At the MACE-MPA-0 (machine-learned potential) level, NaCdGaTe$_{3}$ in Cm, No. 8 shows an atomic volume of 36.2 Å³ per atom.

According to r²SCAN+rVV10, amorphous In65Zn18Ga11Si6 oxide (remark: a learned potential made the glass) has a density of 6.35 g/cm³.

At the r²SCAN level, BaSrCaMg in P4mm, No. 99 shows a ratio of bulk modulus to shear modulus of 2.00, a P-wave velocity V$_{P}$ of 3.10 km/s, a v$_{t}$ of 1.70 km/s, a mean acoustic wave velocity of 1.89 km/s, a characteristic Debye temperature Θ of 157 K and a minimum lattice thermal conductivity κ$_{min}$ of 0.28 W/m·K.

At the r²SCAN level, TmTi$_{2}$Ga$_{4}$ in I4/mmm, No. 139 shows an electric field gradient V$_{zz}$ at Ti of -2.53 ×10²¹ V/m², a titanium electric field gradient (EFG) asymmetry parameter of 0.00, a magnitude of e²qQ/h at the Ti site of 15.1 MHz, a max. NQR freq. (Ti) of 3.24 MHz, an electric field gradient V$_{zz}$ at Ga of -6.76 ×10²¹ V/m² and a gallium electric field gradient (EFG) asymmetry parameter of 0.36.

At the PBEsol level, TiV$_{3}$ in P4/mmm, No. 123 shows a lowest ω$_{opt}$(Γ) (< 0 if imaginary) of 77.45 cm-1.

According to r²SCAN with HSE06 band edges, VZn$_{3}$ on top of AlGaAs$_{2}$(110) (remark: this method failed its lab check) has a Schottky barrier to the conduction band of 1.05 eV and a Schottky barrier to the valence band of 0.69 eV.

At the TM level, Au substituting for Pt (site 1 of 4) in Pt9Zn2Sn in P4/mmm (1 in 18) shows a density of states within about 0.4 eV of the Fermi energy of 0.649 states/eV per atom.

At the HSE06 + spin-orbit coupling level, holes in PZT 50/50 (Pb$_{2}$ZrTiO$_{6}$) in Cm, No. 8 shows a maximum PF/τ at 300 K of 10 ×10¹⁰ W/(m K² s), a maximum PF/τ at 600 K of 31 ×10¹⁰ W/(m K² s) and a maximum PF/τ at 900 K of 52 ×10¹⁰ W/(m K² s).

At the r²SCAN level, SrAgGaF$_{6}$ in P-31c, No. 163 shows an elastic stiffness constant C$_{11}$ of 116 GPa, an elastic stiffness constant C$_{12}$ of 76.3 GPa, an elastic stiffness constant C$_{13}$ of 37.7 GPa, an elastic stiffness constant C$_{33}$ of 33.9 GPa, an elastic stiffness constant C$_{44}$ of 14.6 GPa and an elastic stiffness constant C$_{15}$ of 1.8 GPa.

According to r²SCAN, B2Al4As5P in P3m1 has an atomic volume of 19.5 Å³ per atom.

According to HSE06, HfNb$_{2}$Te$_{6}$ in C2/m, No. 12 has a size of the largest magnetic moment inside any niobium atomic sphere of 0.54 μB.

According to r²SCAN, ScHfGe2 in Amm2 has an elastic stiffness constant C$_{11}$ of 208 GPa, an elastic stiffness constant C$_{12}$ of 100 GPa, an elastic stiffness constant C$_{13}$ of 29.9 GPa, an elastic stiffness constant C$_{22}$ of 197 GPa, an elastic stiffness constant C$_{23}$ of 55.0 GPa and an elastic stiffness constant C$_{33}$ of 266 GPa.

At the r²SCAN level, the GaN/a-Y$_{0.6}$Nb$_{0.4}$O$_{1.16}$N$_{0.5}$ interface (remark: a learned potential made the glass) shows a gate insulator density ρ$_{ins}$ of 4.975 g/cm³ and an ion-clamped dielectric constant of the insulator of 4.936.

According to PBEsol, magnesium orthosilicate (Mg$_{2}$SiO$_{4}$) in P-3m1, No. 164 has a cell parameter a of 5.940 Å, a c-axis length of 4.792 Å, a density of 3.192 g/cm³ and a mean nearest-neighbor separation of 1.774 Å. When Mg2SiO4 (forsterite, Pnma) is measured, the density is 3.2 g/cm³.

At the HSE06 + spin-orbit coupling level, holes in bismuth sulfide (Bi$_{2}$S$_{3}$) in R-3c, No. 167 shows a thermopower at 900 K for a doping level of 1e+18 cm⁻³ of 417 μV/K, a thermopower at 900 K for a doping level of 1e+19 cm⁻³ of 346 μV/K, a thermopower at 900 K for a doping level of 1e+20 cm⁻³ of 161 μV/K and a thermopower at 900 K for a doping level of 1e+21 cm⁻³ of 54 μV/K.

According to LDA (VWN), Co$_{2}$PdSi$_{2}$ in P4/mbm, No. 127 (under biaxial strain of +2.4% in the (100) plane) has a density of states within about 0.2 eV of the Fermi energy of 0.570 states/eV per atom.

According to r²SCAN shifted to the HSE06 gap, Bi$_{3}$In$_{4}$S$_{10}$ in P-1, No. 2 has a RI (long-wavelength limit) of 3.08, an electronic dielectric constant of 9.49, a n(589 nm) of 3.69, a Δn(λ → ∞) of 0.062, a birefringence at 589 nm of 0.267 and an energy at which direct absorption first reaches 1 per micrometre of 1.98 eV.

At the HSE06 + spin-orbit coupling level, electrons in AgMg$_{2}$InTe$_{4}$ in I-42m, No. 121 shows a thermopower at 600 K for a doping level of 1e+18 cm⁻³ of -366 μV/K, a thermopower at 600 K for a doping level of 1e+19 cm⁻³ of -189 μV/K and a thermopower at 600 K for a doping level of 1e+20 cm⁻³ of -105 μV/K.

At the PBEsol level, TlYbSe$_{2}$ in P6$_{3}$/mmc, No. 194 shows a lowest ω$_{opt}$(Γ) (< 0 if imaginary) of 32.58 cm-1, an average high-frequency dielectric constant of 8.735 and a long-wavelength index of refraction (isotropic average) of 2.956.

According to r²SCAN, the (11-20) surface of Sr4PdO6 in R-3c (ending in 2 Sr over 2 O, from the bulk band edges) has a CBM depth below vacuum of 1.62 eV.

According to r²SCAN+rVV10 shifted to the HSE06 gap, C$_{11}$H$_{13}$NO in P2$_{1}$, No. 4 has a RI (long-wavelength limit) of 1.78, an electronic dielectric constant of 3.17, a n(589 nm) of 1.84, a Δn(λ → ∞) of 0.296, a birefringence at 589 nm of 0.353 and an Abbe value of 18.

According to HSE06, Mg$_\text{Y}$ in Y$_{6}$MoO$_{12}$ in R-3, No. 148 has a (−/+) thermodynamic transition level above the valence band edge of 1.33 eV and a (−/+) thermodynamic transition level below the conduction band edge of 2.53 eV.

According to HSE06, CeCuGe in P6$_{3}$/mmc, No. 194 (under biaxial strain of -1.6% in the (0001) plane) has an atomic volume of 21.1 Å³ per atom. Experimentally, unstrained CeCuGe (P63/mmc) has a volume of 21.15 Å³/atom (diffraction).

According to r²SCAN+rVV10 with dielectric-dependent hybrid r²SCAN band edges, the zinc-blende BeTe(110)/tetragonal AlInAs$_{2}$(100) [zincblende (110)] interface, fit 2 (remark: not checked against measurements) has a valence band offset (BeTe relative to AlInAs$_{2}$) of -0.32 eV and a conduction band offset (BeTe relative to AlInAs$_{2}$) of 0.82 eV.

According to r²SCAN, Sr$_{3}$(BO$_{3}$)As in P6$_{3}$/mmc, No. 194 has an E_above_hull of 0.0 meV/atom, a cohesive energy E$_{c}$ of 5.47 eV/atom and a density of 4.19 g/cm³.

At the HSE06 level, FrCuAm$_{2}$S$_{4}$ in Cmcm, No. 63 shows a theoretical band gap of 0.64 eV.

At the r²SCAN level, Rb$_{3}$LiZn$_{2}$F$_{9}$ in P-3m1, No. 164 shows a mean Bader charge on rubidium atoms of 0.90 e, a mean Bader charge on lithium atoms of 0.93 e, a mean Bader charge on zinc atoms of 1.61 e and a mean Bader charge on fluorine atoms of -0.76 e.

At the r²SCAN+rVV10 shifted to the HSE06 gap level, NbS$_{2}$Br$_{2}$ in C2/m, No. 12 shows a RI (long-wavelength limit) of 2.46, an electronic dielectric constant of 6.08, a n(589 nm) of 2.63, a Δn(λ → ∞) of 0.221, a birefringence at 589 nm of 0.319 and an energy at which direct absorption first reaches 1 per micrometre of 2.84 eV.

At the r²SCAN level, dicobalt germanide (Co$_{2}$Ge) in Pnma, No. 62 shows a K$_{0}$ of 202 GPa.

According to r²SCAN, MgTiZn$_{3}$ in P-1, No. 2 has a net magnetization of 0.00 μB/atom.

At the r²SCAN+rVV10 level, cubic SrF$_{2}$(111) deposited on cubic ZrO$_{2}$(110), fit 2 shows a work of separation W$_{sep}$ of 1.28 J/m², a closest atomic contact across the interface of 2.16 Å and a dipole-induced potential shift at the interface of -0.190 eV.

At the r²SCAN+rVV10 level, NaReCl$_{6}$ in C2/m, No. 12 shows a nearest-neighbour bond length d(Re–Cl) of 2.29 Å and a nearest-neighbour bond length d(Na–Cl) of 2.73 Å.